At the r2SCAN+rVV10 with HSE06 band edges level, a Mg interstitial (Mgᵢ) in MgZnSe₂ (I4̄2d, #122) (defect formation energy minimized over growth conditions) shows a formation energy with Fermi level at valence band top (charge +2) of -1.47 eV and a formation energy with Fermi level at valence band top (charge -2) of 10.10 eV.
At the DFT-PBEsol level, Ti2Au3Ag (P4mm) (remark: without LO-TO splitting) shows a highest zone-center phonon of 259 cm-1.
At the DFT-r2SCAN level, Zr₅GaBi₃ (P6₃/mcm, #193) shows a states at Fermi level with spin-orbit coupling of 0.32 per eV per atom.
At the r2SCAN+rVV10 shifted to the HSE06 gap level, UGeI₆ (C2/m, #12) shows a refractive index at 589 nm (along b) of 2.36, a refractive index at 589 nm (at 49° from c) of 2.55 and a refractive index at 589 nm (at 31° from a) of 2.68.
At the DFT-r2SCAN level, La2Zr2O5Se2 (I4/mmm) shows an isochoric specific heat at 298 K of 0.335 J/(g K).
At the DFT-HSE06 level, RbSc(SeO₃)₂ (P6₃mc, #186) shows a calculated band gap of 6.0 eV. Measurements on it find an optical gap of 4.9 eV (298 K, UV-vis diffuse reflectance).
According to DFT-r2SCAN, Cs₃WH₇ (Fmm2, #42) has a nearest neighbours (W–H) of 1.78 Å and a nearest neighbours (Cs–H) of 2.89 Å.
At the r2SCAN+rVV10 level, SiH₂Br₂ (Fdd2, #43) shows an electron density of states mass of 1.1 m_e, an effective density of conduction states at 300 K of 2.7e+19 per cm³, a distance to the next conduction band of 0.15 eV, a hole mass of 2.9 m_e, a hole density of states mass of 4.2 m_e and an effective density of valence states at 300 K of 2.2e+20 per cm³.
At the DFT-r2SCAN level, NpCo₂Si₂ (I4/mmm, #139) shows an energy above hull of 0.0 meV/atom, a cohesive energy of 5.23 eV/atom, a density of 9.27 g/cm³ and a formation energy with spin-orbit coupling of -0.602 eV/atom.
At the DFT-r2SCAN level, AgGaGe₂O₆ (C2/c, #15) shows a field gradient Vzz (Ag) of 11.3 ×10²¹ V/m², a field gradient's asymmetry (Ag) of 0.83, a field gradient Vzz (Ga) of -6.46 ×10²¹ V/m², a field gradient's asymmetry (Ga) of 0.20, a quadrupole coupling size (Ga) of 26.7 MHz and a highest NQR line (Ga) of 13.4 MHz.
At the DFT-HSE06 level, Co₂Sb₃ (112̄0) (R3̄c, #167) (9.6 Å thick film) shows a density of states within about 0.2 eV of the Fermi level of 0.355 states/eV per atom.
According to DFT-r2SCAN, Ta3Ti2CN4 (P3m1) has a magnetic moment of 0.1 μB/atom.
At the DFT-r2SCAN level, Li₃Cd₂RuO₆ (C2/m, #12) shows an energy above hull of 69 meV/atom, a cohesive energy of 4.07 eV/atom and a density of 5.62 g/cm³.
At the r2SCAN+rVV10 level, HgP (R-3m) shows an electron effective mass of 0.12 m_e.
At the DFT-PBEsol level, V2In (I4/mmm) shows a lowest optical phonon at the zone centre (negative if imaginary) of 163.7 cm⁻¹.
At the DFT-r2SCAN level, Zr₉TiIn₂ (P4/mmm, #123) shows a spread of the superconducting gap over the Fermi surface in r2SCAN, with any correction for spin-orbit coupling of 39 %, a London penetration depth without defects of 94 nm, a coherence length without defects in r2SCAN, with any correction for spin-orbit coupling of 53 nm, a product of λ and the phonons' mean square energy in r2SCAN, with any correction for spin-orbit coupling of 177 meV² and a logarithmic mean energy of the phonons that couple in r2SCAN, with any correction for spin-orbit coupling of 14.2 meV.